Simulation summary

compound; symmetry; case; method; remark; result; experiment
MnMg6O8; Cmcm, No. 63; -; HSE06; -; "calculated smallest valence-to-conduction band separation at the same k-point 4.42 eV; crystal density 3.77 g/cm3; formation energy with respect to competing phases 24 meV/atom"; -
C8H6CdCl2N4; Cmcm, No. 63; -; HSE06; -; "calculated smallest valence-to-conduction band separation at the same k-point 3.24 eV; calculated band gap with SOC 3.21 eV"; -
Mg2Li3NaGe2Se8; P1, No. 1; -; HSEsol; -; "calculated smallest valence-to-conduction band separation at the same k-point 2.59 eV; calculated band gap with SOC 2.55 eV; crystal density 3.65 g/cm3; formation energy with respect to competing phases 27 meV/atom"; -
Cs3LiMg2Cl8; P-3m1; -; HSE06; -; "calculated smallest valence-to-conduction band separation at the same k-point 6.65 eV; calculated band gap with SOC 6.62 eV"; -
B-type Sm2O3; -; at the r2SCAN geometry; r²SCAN0; 4f levels left out; calculated smallest valence-to-conduction band separation at the same k-point 6.48 eV; Sm2O3 (B-form, C2/m): optical gap 5.04 eV (film, 298 K, UV absorption edge)
C7H10NO5P; P-1, No. 2; -; HSE06; -; "calculated smallest valence-to-conduction band separation at the same k-point 4.67 eV; calculated band gap with SOC 4.49 eV"; -
Ag3F8; P21/c, No. 14; -; HSE06; -; calculated smallest valence-to-conduction band separation at the same k-point 2.49 eV; -
Zn3MgS4; R3c, No. 161; -; HSE06; -; calculated smallest valence-to-conduction band separation at the same k-point 2.73 eV; Zn0.75Mg0.25S (alloy, P63mc): band gap 3.95 eV (film, 300 K, optical transmission)
AsS5Br; P1; -; HSE06; -; calculated smallest valence-to-conduction band separation at the same k-point 3.21 eV; -
CeLi8Se6; R-3, No. 148; -; HSE06; -; "calculated smallest valence-to-conduction band separation at the same k-point 2.22 eV; calculated band gap with SOC 1.87 eV; calculated lowest direct energy gap with spin–orbit effects 2.00 eV"; -
CrO3; P21/c, No. 14; -; r²SCAN+rVV10; -; calculated smallest valence-to-conduction band separation at the same k-point 2.00 eV; CrO3 (Ama2): optical gap 2.0 eV (crystalline)
VInZnF6; C2, No. 5; -; HSE06; -; calculated smallest valence-to-conduction band separation at the same k-point 3.23 eV; -
C8H5BrN2S; P-1, No. 2; -; HSE06; -; "calculated smallest valence-to-conduction band separation at the same k-point 3.32 eV; calculated band gap with SOC 3.28 eV"; -
SeIBr; Cm, No. 8; -; HSE06; -; "calculated smallest valence-to-conduction band separation at the same k-point 1.61 eV; calculated band gap with SOC 1.56 eV; calculated lowest direct energy gap with spin–orbit effects 1.61 eV"; -
Mo7Se20; P3, No. 143; -; r²SCAN+rVV10; -; calculated smallest valence-to-conduction band separation at the same k-point 1.33 eV; -
Mn2PbI6; C2/m, No. 12; -; r²SCAN+U+rVV10; -; "calculated smallest valence-to-conduction band separation at the same k-point 3.04 eV; calculated band gap with SOC 2.43 eV"; -